{"formula": "double perovskite LiLa2IrO6", "xc": "DFT (r2SCAN)", "mean atomic volume [Å³/atom]": 12.3, "experiment": "volume 12.29 Å³/atom (diffraction)"}